Simulation summary

orthorhombic FeIr3Zn2 (Cmmm, orthorhombic) was studied in r2SCAN, where its modulus of rigidity (G) equals 105 GPa, its E equals 275 GPa, its Poisson's ratio ν equals 0.31, its crystallographic density Dx equals 15.7 g cm⁻³, its bulk modulus B equals 240 GPa and its A^U equals 0.68.
Within HSE06, Ga4BP5 (R3m) (at 6 GPa) is found to have an atomic volume of 17.6 Å3/atom.
Within r2SCAN, tetragonal La2FeCuC (P4/mmm, tetragonal) is found to have an interband contribution to ε2 at 0.5 eV of 55, an interband contribution to ε2 at 0.75 eV of 38, an interband contribution to ε2 at 1 eV of 26, an interband contribution to ε2 at 1.25 eV of 19, an interband contribution to ε2 at 1.5 eV of 18 and an interband contribution to ε2 at 2 eV of 16.
Within r2SCAN+rVV10 with HSE06 band edges, H_i in cubic SiAs4Se8 (F-43m, cubic) (at the chemical potential limit most favorable to the defect) is found to have a formation energy in the +1 charge state with the Fermi level at the valence band maximum of 0.67 eV and a formation energy in the -1 charge state with the Fermi level at the valence band maximum of 2.51 eV.
Within HSE06, the tetragonal Ir2CoZn (1 1 0) surface (P4mm, tetragonal) (d_slab = 7.6 Å) is found to have a calculated E_gap of 0.00 eV.
Measurements on NaLiCO3 (triclinic) find a size of the birefringence of 0.126 (single crystal, approximate). hexagonal NaLiCO3 (P-6, hexagonal) was studied in r2SCAN shifted to the HSE06 gap, where its zero-frequency electronic refractive index equals 1.52, its electronic part of the relative permittivity (εel) equals 2.30, its index of refraction at 589 nm equals 1.53, its Δn(λ → ∞) equals 0.153, its optical anisotropy Δn (589 nm) equals 0.160 and its Abbe number Vd equals 67.
Within r2SCAN with HSE06's shift, non-crystalline Ga–Te–Se (7 at.% Ga, 75 at.% Te and 18 at.% Se) (remark: a learned potential made the glass) is found to have an index of refraction at 1550 nm of 4.429.
cubic YGaF6 (Fm-3m, cubic) was studied in PBEsol, where its εs equals 6.1.
LuCo3P2 (Pmmn) was studied in r2SCAN, where its volume magnetization μ0M equals 0.17 T and its spin polarization of the density of states at the Fermi level equals 8 %.
Pm-3m KZnF3(110) on I4mm BaSrTi2O6(100) [perovskite (110)], fit 2 was studied in r2SCAN+rVV10 with HSE06 band edges, where its valence band offset of the film with respect to the substrate equals -1.78 eV and its conduction band offset of the film with respect to the substrate equals 1.30 eV.
Within r2SCAN+rVV10, In4SnBi4 (I4/m) is found to have a real permittivity ε′ at 633 nm of -31 and an imaginary part of the dielectric function at 633 nm of 28.
Within r2SCAN, rhombohedral CaNi2CuGa4 (R-3m, rhombohedral) is found to have a number of 3d electrons per nickel atom in filled states of 8.9, a normalized first moment of the occupied Ni 3d projected density of states about EF of -1.98 eV, a number of 3d electrons per copper atom in filled states of 9.7, a normalized first moment of the occupied Cu 3d projected density of states about EF of -3.89 eV, a number of 4s electrons per gallium atom in filled states of 1.2 and a normalized first moment of the occupied Ga 4s projected density of states about EF of -6.67 eV.
Within r2SCAN+rVV10, rhombohedral CsSbO3 (R-3, rhombohedral) is found to have a number of 5p electrons per cesium atom in filled states of 5.9, a centre of gravity of the occupied Cs 5p states with respect to the top of the valence band of -6.22 eV, a number of 5s electrons per antimony atom in filled states of 0.7, a centre of gravity of the occupied Sb 5s states with respect to the top of the valence band of -7.31 eV, a number of 5p electrons per antimony atom in filled states of 1.1 and a centre of gravity of the occupied Sb 5p states with respect to the top of the valence band of -3.70 eV.
Within r2SCAN, Ti4V3Cr5 (Amm2) is found to have an average net Bader charge per Ti atom of 1.20 e, an average net Bader charge per V atom of -0.18 e and an average net Bader charge per Cr atom of -0.85 e.
Within HSE06+SOC, an In0.1875Al0.0625Ga0.75As/AlGaAs (37.5% Al) heterostructure, coherently strained to (001)-oriented GaAs is found to have a conduction band offset of the second layer with respect to the first layer of 0.434 eV, a valence band offset of the first layer with respect to the second layer of 0.257 eV, a calculated band gap Eg of the first layer of 1.12 eV and a calculated band gap Eg of the second layer of 1.81 eV.
hexagonal Y5Ge3O (P63/mcm, hexagonal) was studied in r2SCAN, where its avg. Im ε_inter for λ from 800 to 2500 nm equals 18.
Sc4NiCu2Ga (R-3m) was studied in r2SCAN, where its avg. Bader vol. (Sc) equals 11.5 Å^3, its avg. Bader vol. (Ni) equals 23.1 Å^3, its avg. Bader vol. (Cu) equals 21.3 Å^3 and its avg. Bader vol. (Ga) equals 24.6 Å^3.
Experiment gives unstrained C18H8N4O2 (C2/m) a volume of 10.04 Å³/atom (296 K, diffraction). monoclinic C18H8N4O2 (C2/m, monoclinic) (under uniaxial strain of +1% in the [100] direction) was studied in r2SCAN+D3(BJ)-ATM, where its atomic volume equals 9.7 Å3/atom.
monoclinic Ni3Ge4 (C2/m, monoclinic) was studied in phonons alone in r2SCAN, at 300 K, where its conduction-electron mean free path at 300 K calculated with r2SCAN plus any correction for spin-orbit interaction equals 6.3 nm and its intrinsic (phonon-limited) resistivity ρe-ph at T = 300 K (r²SCAN plus SOC correction, if any) equals 22.86 μΩ-cm.
Within r2SCAN+rVV10, monoclinic SrPdZrTe3 (P21/m, monoclinic) is found to have a number of 4d electrons per palladium atom in filled states of 9.4, a normalized first moment of the occupied Pd 4d projected density of states about EF of -2.85 eV, a number of 4d electrons per zirconium atom in filled states of 2.9, a normalized first moment of the occupied Zr 4d projected density of states about EF of -3.09 eV, a number of 5s electrons per tellurium atom in filled states of 1.8 and a normalized first moment of the occupied Te 5s projected density of states about EF of -11.75 eV.
CuAg2Al6 (Immm) was studied in r2SCAN (remark: metallic, and in good metals electrons carry most of the heat), where its B/G equals 2.33, its longitudinal wave speed cL equals 5.73 km/s, its transverse elastic wave velocity vt equals 2.99 km/s, its vm equals 3.35 km/s, its Debye temperature (ΘD) equals 384 K and its κph,min equals 0.97 W/(m K).
Within r2SCAN, monoclinic Ca2CuAuN (P21/m, monoclinic) is found to have a magnitude of the N quadrupole coupling constant of 1.21 MHz and a highest-frequency N NQR line of 0.997 MHz.
tetragonal La3SnN2 (I4/mmm, tetragonal) was studied in PBEsol, where its electronic DOS in a window of about ±0.2 eV centered on the Fermi energy equals 0.585 states/eV per atom.
Within r2SCAN, trigonal Hf2FeCu3Al2 (P3m1, trigonal) is found to have a ρλ product along the least favorable axis of 82.7 ×10⁻¹⁶ Ω m².